Simulation summary

compound	symmetry	system	theory	remark	result	experimental value
BaMg2Sb2(0001) (P-3m1) on top of Ba2BiSbO6(0001) (R-3)	-	-	r²SCAN+rVV10 with HSE06 band edges	-	ΔEv (BaMg2Sb2 relative to Ba2BiSbO6) 1.51 eV	-
Pd(111) on Y2Si2O7(110) (thortveitite structure)	-	-	r²SCAN+rVV10 with HSE06 band edges	-	electron injection barrier 3.15 eV	-
Br6GaNb	R-3, No. 148	-	PET-MAD-S 1.6 (machine-learned potential)	-	minimum optical phonon frequency ω_min at the Γ point (imaginary modes negative) -38.61 cm-1	-
ClFSTl4	P21/m, No. 11	-	r²SCAN+rVV10	-	closest Tl–F contact distance 2.47 angstrom; closest Tl–S contact distance 2.82 angstrom; closest Tl–Cl contact distance 3.15 angstrom	-
Mn3Al2Si3O12	Ia-3d	-	r²SCAN+U	-	one-dimensional r.m.s. amplitude of vibration of manganese atoms at 298 K 0.084 angstrom; one-dimensional r.m.s. amplitude of vibration of aluminum atoms at 298 K 0.059 angstrom; one-dimensional r.m.s. amplitude of vibration of silicon atoms at 298 K 0.055 angstrom; one-dimensional r.m.s. amplitude of vibration of oxygen atoms at 298 K 0.070 angstrom	-
AmMnS3	Pnma, No. 62	-	r2SCAN meta-GGA	-	density of states at the Fermi level 0.51 per eV per atom	-
Nd3TaO7	Cmcm	-	r2SCAN meta-GGA	-	average volume per atom 14 A^3/atom	Nd3TaO7 (C2221): volume 14.38 Å³/atom (298 K, diffraction)
AlCu2Ni	Pmma, No. 51	(112) surface, ISPIN = 1	r2SCAN meta-GGA	-	work function Φ 4.8 eV	-
V2CrIrN	P4/mmm	-	r2SCAN meta-GGA	-	Vzz(V) -6.25 ×10²¹ V/m²; η of the EFG at V 0.28; magnitude of the V quadrupole coupling constant 7.86 MHz; maximum vanadium nuclear quadrupole resonance (NQR) frequency 1.67 MHz; Vzz(Cr) -3.62 ×10²¹ V/m²; η of the EFG at Cr 0.43	-
AlCaGeLaN4	P21, No. 4	-	PBEsol, at the ground state's structure	-	estimated depth of the Ce³⁺ 5d level below the conduction band edge 0.57 eV	-
Ca2Ga4SrZn5	C2, No. 5	-	DFT (PBEsol)	-	crystal density 5.670 g/cm³; average distance from each atom to its closest neighbor 2.760 angstrom; length of lattice vector a 9.657 angstrom; cell length b 5.504 angstrom; unit-cell edge length c 9.134 angstrom; conventional unit cell angle β 111.1 degrees	-
BaSn12Zn4	Im-3, No. 204	-	r2SCAN meta-GGA	-	Ba 5d contribution to N(EF) in states per eV per Ba atom 0.17; Zn 3d contribution to N(EF) in states per eV per Zn atom 0.014; Sn 5s contribution to N(EF) in states per eV per Sn atom 0.061; Sn 5p contribution to N(EF) in states per eV per Sn atom 0.45	-
B4Ta3	Immm, No. 71	B/Ta site exchange, charge: 0	r2SCAN meta-GGA	ends as another defect, in which an exchanged atom lies far from the site that it was given	swap energy ΔE_swap for two nearby atoms 8.84 eV	-
Hg2Zn2STe3	Pm	-	DFT-LDA	-	ΔEf -0.3 eV/atom	-
orthorhombic perovskite bismuth indate	Pna21, No. 33	-	HSE06 hybrid DFT	-	calculated energy band gap 4.2 eV	-
bilayer with LaOI on top of Sb2Te3	-	-	r²SCAN+rVV10 with HSE06 band edges	-	ΔEc (LaOI relative to Sb2Te3) 1.95 eV	-